{"formula": "YBiO2I2", "sg": "P4mm, No. 99", "case": "+3% biaxial strain in the (001) plane", "xc": "GW (G₀W₀@r2SCAN)", "theoretical E_g [eV]": 2.98}
{"formula": "RbSbB2O6", "sg": "Cc", "xc": "HSE06", "theoretical E_g [eV]": 4.87}
{"formula": "Sr3TeO6", "sg": "R-3", "xc": "r2SCAN", "theoretical E_g [eV]": 4.11}
{"formula": "K2Mg(SO4)2·6H2O", "sg": "P21/c, No. 14", "xc": "HSE06", "theoretical E_g [eV]": 7.13}
{"formula": "potassium barium phosphide KBa2P", "sg": "R3m, No. 160", "xc": "r2SCAN+rVV10", "theoretical E_g [eV]": 0.00}
{"formula": "ordered SnTe0.5Se1.5", "sg": "Pm, No. 6", "xc": "HSE06", "theoretical E_g [eV]": 0.39}
{"formula": "scheelite-type ScVO4", "case": "-1.5% biaxial strain in the (001) plane", "xc": "r2SCAN+rVV10", "theoretical E_g [eV]": 2.80, "observed": "unstrained ScVO4 (I41/amd): optical gap 3.49 eV (77 K, lowest band of the luminescence excitation spectrum)"}
{"formula": "Ge2Ga2S5", "sg": "P-3m1, No. 164", "case": "-2.4% biaxial strain in the (0001) plane", "xc": "LDA", "theoretical E_g [eV]": 0.00}
{"formula": "SnSiTe3", "sg": "C2/m, No. 12", "xc": "HSE06", "theoretical E_g [eV]": 0.26}
{"formula": "AgCrTeF2", "sg": "P4/mmm", "xc": "HSE06", "theoretical E_g [eV]": 0.00}
{"formula": "Ca2LaInSi", "sg": "I4mm", "case": "-1.5% biaxial strain in the (001) plane, other dimensions held", "xc": "v2-sregTM", "theoretical E_g [eV]": 0.00}
{"formula": "Ni5CuSb2", "sg": "I4/mmm", "xc": "r2SCAN", "theoretical E_g [eV]": 0.00}
{"formula": "zirconium silicide Zr2Si", "sg": "I4/mcm, No. 140", "case": "-2.4% uniaxial strain along [110]", "xc": "rVV10", "theoretical E_g [eV]": 0.00, "observed": "unstrained Zr2Si (tetragonal, I4/mcm): band gap 0 eV (metallic, no gap)"}
{"formula": "Nb3AsTe3", "sg": "P63/m, No. 176", "xc": "HSE06", "theoretical E_g [eV]": 0.00}
{"formula": "SrCo4P3", "sg": "P4/mmm", "xc": "PBEsol+DMFT", "theoretical E_g [eV]": 0.00}
{"formula": "AlB2N3", "sg": "I-4m2, No. 119", "case": "+1% biaxial strain in the (001) plane, other dimensions held", "xc": "r2SCAN", "theoretical E_g [eV]": 3.79}
{"formula": "Ba2Ag2Sn intermetallic", "sg": "C2/c, No. 15", "xc": "r2SCAN", "theoretical E_g [eV]": 0.00}
{"formula": "iron gallium silicide Fe3GaSi2", "sg": "P6/mmm, No. 191", "xc": "r2SCAN", "theoretical E_g [eV]": 0.00}
{"formula": "ordered In0.25Al0.75Sb0.5As0.5", "sg": "Cm, No. 8", "xc": "r2SCAN", "theoretical E_g [eV]": 0.40}
{"formula": "ordered Mg0.75Hg0.25Te", "sg": "P-43m, No. 215", "xc": "HSE06", "theoretical E_g [eV]": 1.96}
{"formula": "BaIrSn5 intermetallic", "sg": "P4/mmm, No. 123", "xc": "r2SCAN", "theoretical E_g [eV]": 0.00}
{"formula": "barium protactinium bromide Ba2PaBr8", "sg": "C2/m, No. 12", "xc": "HSE06", "theoretical E_g [eV]": 3.19}
{"formula": "CsRh2Al9 intermetallic", "sg": "P6/mmm, No. 191", "xc": "r2SCAN", "theoretical E_g [eV]": 0.00}
{"formula": "Mg2PH", "sg": "R-3m", "xc": "HSE06", "theoretical E_g [eV]": 2.68}